Computed values

Ta₈NbS [P4/nmm]; r2SCAN+rVV10; ρ_calc: 14.81 g/cm^3; E_hull (compound itself excluded from the hull): 1 meV/atom; E_coh: 7.90 eV/atom; D(EF): 0.98 per eV per atom
L21 Ni₂CuSn; DFT-r2SCAN; net magnetic moment μ: 0.00 Bohr magnetons per atom
Li₂AuF₅ [I4/mcm]; DFT-r2SCAN; cell volume per atom: 14.7 A^3/atom
BN [Fmm2], sheet, 2 layers; LAK (remark: doubtful: it includes the strain energy of another functional's geometry); energy of cleavage: 0.14 J/m2
LaPd₂Si [Pnma]; DFT-r2SCAN; net magnetic moment μ: 0.00 Bohr magnetons per atom
BeWO₄ [I4₁/amd]; r2SCAN with independent particles and HSE06's gap, at 589 nm; RI at 589 nm: 2.50
BAs [P6₃/mmc], ultrathin sheet, 2L; vdW-DF-cx; energy of cleavage: 0.38 J/m2
AgAlS₂ [P3m1]; r2SCAN+rVV10; E_f: -0.85 eV/atom
FeCo5Pt2 [P4/mmm]; DFT-r2SCAN; theoretical band gap: 0.00 eV
TiN; WC; cell volume per atom: 9.3 A^3/atom [measured: volume 9.51 Å³/atom (diffraction)]
KAcTe₂ [Fm-3m]; r2SCANh; net magnetic moment μ: 0.00 Bohr magnetons per atom
LaYAu [Pnma]; PBEsol, at 300 K with vibrations; PBEsol volume at 300 K including vibrational effects: 27.69 A^3/atom
Tl₂Sn₂S₃ [C2/c]; DFT-HSE06; theoretical band gap: 1.08 eV
NaCaVO₄ [Cmcm]; DFT-r2SCAN; ρ_calc: 3.05 g/cm^3; E_coh: 5.59 eV/atom
CuPt-type InAlP₂, fixed InGaP₂ cell; DFT-PBE; theoretical band gap: 1.38 eV [measured: Al0.5In0.5P (alloy, F-43m): smallest direct gap 2.69 eV (film, 5 K)]
TaPd₂ [Immm]; DFT-PBEsol; unit cell dimension a: 2.846 angstrom; lattice parameter b: 3.842 angstrom; cell length c: 8.376 angstrom; ρ_calc: 14.28 g/cm^3; average distance from each atom to its closest neighbor: 2.763 angstrom [measured: a = 2.896, b = 3.79, c = 8.397 Å (diffraction, on the paper's own axes)]
Nb2MoAl [P42/mmc]; DFT-r2SCAN; ρ_calc: 7.72 g/cm^3; D(EF): 0.97 per eV per atom
hexagonal Li₃Sb; DFT-r2SCAN; wave-like tunneling fraction of the lattice thermal conductivity at 300 K calculated with r2SCAN: 7 %; anisotropy factor κ_lat(max)/κ_lat(min) at T = 300 K from the BTE with the r2SCAN meta-GGA: 1.08; worst-direction phonon thermal conductivity kph at 300 K (Boltzmann transport, r2SCAN): 2.71 W m-1 K-1; mode-averaged phonon linewidth normalized by frequency at 300 K with the r2SCAN meta-GGA: 6.9 %; κL along the highest-κ direction at 300 K (r2SCAN, BTE): 2.93 W m-1 K-1; mean free path above which phonons carry half of the heat at 300 K (Boltzmann transport, r²SCAN): 17.8 nm
InAlO3 [P63/mmc]; DFT-r2SCAN; theoretical band gap: 2.99 eV
BaPt [P6₃/mmc]; DFT-PBEsol; cell volume per atom: 29.2 A^3/atom [measured: volume 30.01 Å³/atom (293 K, diffraction)]
LaRhGe [Pnma]; DFT (LDA); ρ_calc: 9.06 g/cm^3; D(EF): 0.27 per eV per atom
LuScRuPt [F-43m]; DFT-r2SCAN; ρ(300 K) for 8 nm × 8 nm wire from r2SCAN: 22.2 μΩ cm
WO3 [R3c]; r2SCAN+U; net magnetic moment μ: 0.00 Bohr magnetons per atom
Al₂PAs [P-4m2], +1.5% (001) biaxial strain; DFT-PBEsol; unit cell dimension a: 4.000 angstrom; cell length c: 5.483 angstrom; ρ_calc: 3.026 g/cm^3; average distance from each atom to its closest neighbor: 2.411 angstrom; minimum first-shell coordination distance d_min of P: 2.397 angstrom; d_max from P to its first coordination shell: 2.397 angstrom